Simulation summary

| Crystal | Space group | Case | Theory | Remark | Result | measured |
|---|---|---|---|---|---|---|
| C6H4Ag2AsNO6 | P21 | - | r2SCAN+rVV10 | - | calculated least direct gap 0.96 eV | - |
| Ba₂CeCdS₅ | Cmc2₁ | - | r2SCAN+rVV10 | - | calculated least direct gap 1.04 eV | - |
| Li2O2 | P-62m | - | HSE06 | - | calculated least direct gap 5.20 eV; calculated band gap with spin-orbit coupling 4.22 eV | Li2O2 (P63/mmc): optical gap = 3.0 eV (powder, 295 K, UV/Vis diffuse reflectance) |
| BaBe₂(BO₃)₂ | Fddd | - | HSE06 | - | calculated least direct gap 7.51 eV; calculated band gap with spin-orbit coupling 7.37 eV | - |
| MnPt₃O₈ | P2/m | - | HSE06 | - | calculated least direct gap 1.26 eV; calculated band gap with spin-orbit coupling 1.06 eV; density 10.39 g/cm³; energy above competing phases 11 meV/atom | - |
| FrFe(SeO₄)₂ | R3̄ | - | HSE06 | - | calculated least direct gap 4.04 eV; calculated band gap with spin-orbit coupling 3.98 eV | - |
| RbNa₂Al₄Ti₆N₁₃ | P3̄m1 | - | HSE06 | - | calculated least direct gap 1.25 eV | - |
| K₂B₄O₇ | P1̄ | - | revTPSS | - | calculated least direct gap 5.29 eV | - |
| Cs₄TlNp₃O₁₂ | Im3̄m | - | HSE06 | - | calculated least direct gap 2.59 eV | - |
| FrCdAuS₂ | Cmme | - | HSE06 | - | calculated least direct gap 3.21 eV; calculated band gap with spin-orbit coupling 2.86 eV; calculated least direct gap with spin-orbit coupling 3.04 eV | - |
| BaH2 | P63/mmc | - | HSE06 | - | calculated least direct gap 3.73 eV; calculated band gap with spin-orbit coupling 2.66 eV | - |
| Ac₂IrO₆ | P2₁/c | - | HSE06 | - | calculated least direct gap 2.04 eV | - |
| NaCoH₂BP₂O₉ | P2₁/c | - | r2SCAN+U | - | calculated least direct gap 3.81 eV | - |
| Be4Si11H21 | P-1 | - | HSE06 | - | calculated least direct gap 3.35 eV | - |
| Rb3Np(PO4)2 | P-3m1 | - | r2SCAN+U | - | calculated least direct gap 2.70 eV; calculated band gap with spin-orbit coupling 2.41 eV | - |
| MgFeO(PO₄) | Cc | - | r2SCAN+U | - | calculated least direct gap 2.52 eV | - |
| Rb₄Hf₂(O₂)F₁₀ | Immm | - | HSE06 | - | calculated least direct gap 6.35 eV | - |
| MgCrF₆ | R3̄ | - | HSE06 | - | calculated least direct gap 3.29 eV | - |
| chalcopyrite CuInS2 | I-42d | on the r2SCAN structure | LC-ωPBE | - | calculated least direct gap 5.90 eV | band gap = 1.5 eV (optical absorption and thermoreflectance) |
| Ca4Bi2S | I41/acd | - | r2SCAN+rVV10 | - | calculated least direct gap 1.20 eV; calculated band gap with spin-orbit coupling 0.73 eV | - |
| Ti(H2PO4)(PO4) | P21/c | - | HSE06 | - | calculated least direct gap 4.66 eV; calculated band gap with spin-orbit coupling 4.62 eV | - |
| ThOS | P4/nmm | single point on the r2SCAN geometry | r2SCANh | - | calculated least direct gap 2.14 eV | optical gap = 2.22 eV (at an unstated temperature, by optical absorption, on a single crystal) |
| BaTiTeO₆ | P3̄1c | - | HSE06 | - | calculated least direct gap 4.29 eV; calculated band gap with spin-orbit coupling 4.29 eV | - |
| Cd₄As₂I₃ | Pa3̄ | - | HSE06 | - | calculated least direct gap 2.06 eV | - |
| Ag₂HgF₆ | P1̄ | - | HSE06 | - | calculated least direct gap 2.74 eV; calculated band gap with spin-orbit coupling 2.56 eV | - |
| GaNb₄Te₄Se₄ | F4̄3m | - | r2SCAN+rVV10 | - | calculated least direct gap 0.34 eV; calculated band gap with spin-orbit coupling 0.29 eV | - |
| Rb₃Dy₂YS₆ | C2/m | - | HSE06 | 4f levels left out | calculated least direct gap 3.62 eV | - |
| PbIn₂Br₆ | R3 | - | HSE06 | - | calculated least direct gap 3.24 eV; calculated band gap with spin-orbit coupling 2.67 eV; calculated least direct gap with spin-orbit coupling 2.83 eV | - |
| Rb₃MoO₄ | Pnma | - | r2SCAN+U | - | calculated least direct gap 1.80 eV; calculated band gap with spin-orbit coupling 1.49 eV | - |
| Pb₂ThF₈ | C2/m | - | r2SCAN+rVV10 | - | calculated least direct gap 5.73 eV; calculated band gap with spin-orbit coupling 5.14 eV | - |
| C₇H₄N₃OTl | P2₁/c | - | HSE06 | - | calculated least direct gap 3.00 eV; calculated band gap with spin-orbit coupling 2.86 eV; calculated least direct gap with spin-orbit coupling 2.96 eV | - |
| Mn₃(P₂O₇)₂ | P1̄ | - | r2SCAN+U | - | calculated least direct gap 0.28 eV | - |